DFT results

Y2Zn17 (space group R-3m) by MACE-MPA-0 (machine-learned potential) -> volume 16.0 Å³ per atom [observed: volume 16.07 Å³/atom (diffraction)]
Sr₂In₂Si₂PN₅ (space group P1, triclinic) by r²SCAN -> volume 15.9 Å³ per atom